* ilmenite-type MgGeO3 (space group R-3): DFT (r2SCAN) static dielectric constant 10.2; vs experiment: MgGeO3 (Pbca): static permittivity 6.8 (polycrystal, microwave dielectric measurement)
* monoclinic Cd1 O8 Pu2 (space group No. 12): DFT (r2SCAN) formation energy -2.04 eV per atom
* monoclinic C₁₀H₁₀O₂S₂ (space group No. 15), under biaxial strain of +1.5% in the (010) plane: HSE06+D3 calculated band gap 4.70 eV
* orthorhombic Al1 Ba1 Ge1 Zn2 (space group No. 44): DFT (r2SCAN) elastic constant (C44) 50.7 GPa, elastic constant (C55) 57.8 GPa, elastic constant (C66) 37.5 GPa
* orthorhombic Ga1 K1 Sb1 (space group No. 59): r²SCAN+rVV10 formation energy -0.41 eV per atom
* K2NaCrF6 (space group Fm-3m): hybrid DFT (HSE06) highest vibration at Γ, without the longitudinal shift, in HSE06 558 cm⁻¹, strength of the strongest infrared line in HSE06 1255 km/mol per formula unit, strength per volume of all the infrared lines in HSE06 13.83 km/mol per Å³, share of the strongest infrared line in the strength of all, in HSE06 63 %, frequency of the strongest infrared line in HSE06 527 cm⁻¹
* trigonal Ni2 Zn1 (space group No. 164): DFT (r2SCAN) mean Bader basin volume (Ni) 11.4 Å³, mean Bader basin volume (Zn) 10.7 Å³
* monoclinic Au2 Bi4 Rh1 (space group No. 12), point defect V(Au)× (next to 6 Bi and 2 Rh), calculated in a cell of 28 atoms: HISS density of states within about 0.4 eV of the Fermi level 0.383 states/eV per atom
* monoclinic Au5 Pd2 Zn5 (space group No. 12): DFT (r2SCAN) field gradient Vzz (Pd) 3.68 ×10²¹ V/m², field gradient's asymmetry (Pd) 0.08, quadrupole coupling size (Pd) 58.7 MHz, highest NQR line (Pd) 17.6 MHz
* MgRhAl11 (space group C2/m): DFT (r2SCAN) resistivity times mean free path along worst axis 15.6 ×10⁻¹⁶ Ω m²
* cubic GaSb (110) on tetragonal SnO₂ (110): r²SCAN+rVV10 work of separation 1.03 J/m², shortest distance across 1.93 Å, interface dipole -1.35 eV
* monoclinic C₁₆H₁₅N₃O₂ (space group No. 9): r²SCAN+rVV10 formation energy -0.07 eV per atom
* orthorhombic Ca1 O6 Sn1 Ti2 (space group No. 38), at T = 300 K: DFT (r2SCAN) frequency below which heat is carried in 100 nm grains (50%) 87 cm-1, frequency below which heat is carried in 100 nm grains (90%) 395 cm-1
* monoclinic Cr5 K1 Te8 (space group No. 12): r²SCAN+rVV10 magnetic moment 1.07 μB per atom
* tetragonal Ag2 As1 Ba1 Sn1 (space group No. 107): r²SCAN+rVV10 density 7.33 g/cm³
* TePBr (space group P3m1): HSE06+D3(BJ) (remark: without LO-TO splitting) highest zone-center phonon 361 cm⁻¹
* La2IrZnIn (space group P21/m): DFT (r2SCAN) states at the Fermi level 0.56 per eV per atom
* antifluorite Mg₂Si, under biaxial strain of -1.5% in the (110) plane: mBEEF energy relative to the unstrained cell 4.602 meV/atom, mean in-plane stress, positive in tension -2.424 GPa
* tetragonal Ba3 F2 Lu2 O5 (space group No. 139): r²SCAN with spin–orbit coupling valence spin splitting 0.00 meV, valence spin splitting coefficient α 0.00 eV Å, conduction spin splitting 0.00 meV, conduction spin splitting coefficient α 0.00 eV Å
* orthorhombic In6 La1 Sr5 (space group No. 65): DFT (r2SCAN) plasma frequency 3.99 eV, rms Fermi velocity 5.99 ×10⁵ m/s, resistivity times mean free path 19.8 ×10⁻¹⁶ Ω m², lowest plasma frequency 3.62 eV, highest plasma frequency 4.39 eV, resistivity times mean free path along best axis 17.2 ×10⁻¹⁶ Ω m²
* hexagonal Fe3 Mn1 Zr2 (space group No. 194): DFT (r2SCAN) nearest neighbours (Fe–Fe) 2.49 Å, nearest neighbours (Mn–Fe) 2.56 Å, nearest neighbours (Zr–Mn) 2.94 Å
* triclinic Br2 Se2 Zr1 (space group No. 2): r²SCAN+rVV10 hole mass (at 21° from [01−1]) 0.99 m_e, hole mass (at 16° from a) 2.2 m_e, hole mass (at 10° from [1−1−1]) 7.9 m_e
* BaIrAs2 (space group Cmcm): DFT (r2SCAN) elastic constant (C11) 142 GPa, elastic constant (C12) 43.5 GPa, elastic constant (C13) 63.6 GPa, elastic constant (C22) 130 GPa, elastic constant (C23) 49.4 GPa, elastic constant (C33) 145 GPa
* tetragonal Hf1 Rh5 Y4 (space group No. 123): DFT (r2SCAN) volume 19.4 Å³ per atom
* triclinic Al2 Ru3 Si3 (space group No. 2), point defect Ruᵢ: r²SCAN with HSE06 band edges zero phonon line (hole capture at charge -1) 0.35 eV, relaxation energy (hole capture at charge -1) 0.11 eV, emission peak if radiative (hole capture at charge -1) 0.23 eV, emission width at 300 K (hole capture at charge -1) 0.18 eV
* tetragonal Ge2 La1 Mn1 Nb1 (space group No. 119): DFT (r2SCAN) interband ε2 (3 eV) 13, interband ε2 (5 eV) 10
* cubanite (CuFe2S3) (space group Pnma): HSE06+D3 (remark: D3 may have made this false) elastic constant C33 106 GPa, elastic constant C44 22.0 GPa, elastic constant C66 17.4 GPa
* cubic Co2 Pb1 Sc1 (space group No. 225): hybrid DFT (HSE06) (remark: doubtful) longitudinal speed of sound in a polycrystal 4.123 km/s, transverse speed of sound in a polycrystal 2.336 km/s, elastic Debye temperature 300.0 K
* rhombohedral Br6 Ge1 K2 Pb1 (space group No. 146): r²SCAN shifted to the HSE06 gap with spin–orbit coupling calculated onset above band gap 0.10 eV, onset of direct absorption at 10 per μm 2.69 eV, direct absorption at 589 nm 2.5 per μm, efficiency of an ideal solar cell 0.5 μm thick by direct absorption 25.1 %
* wurtzite LiCl: DFT (r2SCAN) energy above hull 0.0 meV/atom, cohesive energy 3.51 eV/atom, density 1.72 g/cm³; vs experiment: LiCl (Fm-3m): cohesive energy 3.65 eV per atom (from formation heats); LiCl (rock-salt, Fm-3m): density 2.07 g/cm³
* monoclinic B1 Li1 O6 Si2 (space group No. 4): DFT (r2SCAN) energy above hull 1 meV/atom, cohesive energy 6.26 eV/atom, density 2.57 g/cm³
* CdAl4As2P2S (space group Pm), +1.5% biaxial strain in the (001) plane: hybrid DFT (HSE06) volume 22.7 Å³ per atom